HSE06 hybrid DFT run on AlWO4 [C2/m] finished: theoretical least direct gap = 2.39 eV, density = 7.73 g/cm³, energy above competing phases = -15 meV/atom; vs observed: density = 7.69 g/cm³ (single crystal)
rev-vdW-DF2 run on hexagonal graphite (C) finished: volume = 8.7 Å³/atom; vs observed: volume = 8.82 Å³/atom (diffraction)
GGA-PBE run on CsBaNi4As4 [P4/mmm] finished: formation energy = -0.52 eV/atom
HSE06 hybrid DFT run on K2B2S3O13 [P1] finished: theoretical band gap = 7.51 eV
r2SCAN+rVV10 run on RbRu2O4F3 [Cm] finished: largest altermagnetic splitting = 0.21 eV, mean altermagnetic splitting = 0.049 eV, lead of the best altermagnetic order over the best other = 0.1 meV per magnetic atom
PBE0@PBE run on ZrSe2, sheet, -2.4% uniaxial strain along a shortest lattice vector finished: ionization energy = 6.07 eV
LAK run on hexagonal La2O2S [P-3m1] finished: volume = 20.4 Å³/atom; vs observed: volume = 19.70 Å³/atom (diffraction)
PBEsol with the coupling to phonons run on TaRu3H [Pm-3m] finished: Sommerfeld coefficient γ = 15.41 mJ/(mol K²)
r2SCAN meta-GGA run on TlAlF4·H2O [P-1] finished: net magnetic moment = 0.00 μB/atom
r2SCAN meta-GGA run on Pd2PtH2 [P-3m1] finished: volume = 10.5 Å³/atom
r2SCAN+rVV10 run on HgI2 [P-3m1] finished: hole mass in the heaviest direction = 2.18 mₑ, holes' distance to the next band at their edge = 0.00 eV, electrons' least distance to the next band, among the states near their edge = 3.52 eV, holes' least distance to the next band, among the states near their edge = 0.00 eV, mean electron mass within the layers = 0.42 mₑ; vs observed: HgI2 (phase not stated): hole mass = 1.025 m_e (in the basal plane, polaron mass, at 5 K or lower, cyclotron resonance)
r2SCAN+D4 run on Lu(OH)3 [R3c] finished: net magnetic moment = 0.00 μB/atom
r2SCAN meta-GGA run on skutterudite LaOs4P12 finished: volume = 15.7 Å³/atom
BLYP+D3(BJ) run on defect chalcopyrite HgGa2S4 finished: theoretical band gap = 1.94 eV; vs observed: band gap = 2.84 eV
PET-OMat-S (machine-learned potential) run on La2FeAlO6 [R-3] finished: lowest optical phonon at the zone centre (negative if imaginary) = 42.78 cm⁻¹
HSE06 hybrid DFT run on HfO2 [P-3m1] finished: theoretical band gap = 6.12 eV; vs observed: HfO2 (phase not stated): band gap = 5.68 eV (approximate value)
GGA-PBEsol run on KCdAs [P4/nmm] finished: theoretical band gap = 0.18 eV
r2SCAN meta-GGA run on Am2O2(CN2) [P-3m1] finished: density = 8.71 g/cm³, energy above competing phases = -64 meV/atom, cohesive energy = 5.86 eV/atom
HSE06 hybrid DFT run on BiI2Cl [Immm] finished: theoretical least direct gap = 2.22 eV
DFT-LDA run on La4PTe3 [Pm-3m] finished: density of states within about 0.4 eV of the Fermi level = 0.528 states/eV per atom, shear modulus (Hill average) = 33.21 GPa, Young's modulus (Hill average) = 86.19 GPa, highest zone-centre vibration of the computed cell = 182.7 cm⁻¹, Poisson's ratio (Hill average) = 0.298, longitudinal speed of sound in a polycrystal = 4.184 km/s
RPBE run on dhcp Au, (0001)-oriented surface, 7.2 Å thick finished: density of states within about 0.2 eV of the Fermi level = 0.315 states/eV per atom
GGA-PBE run on CeOsSi2 [Immm] finished: largest atomic moment = 0.31 μB, magnetisation = 0.03 T, size of the spin polarisation at Fermi level = 23 %, lead of parallel spins over the best other order = 1 meV per magnetic atom
GW (G0W0@PBE) run on half-Heusler HfNiSn, under 12 GPa pressure finished: theoretical band gap = 0.99 eV; vs observed: HfNiSn (half-Heusler, F-43m): band gap = 0.22 eV (approximate, undoped)
r2SCAN meta-GGA run on TiRe [Pm-3m] finished: formation energy = -0.43 eV/atom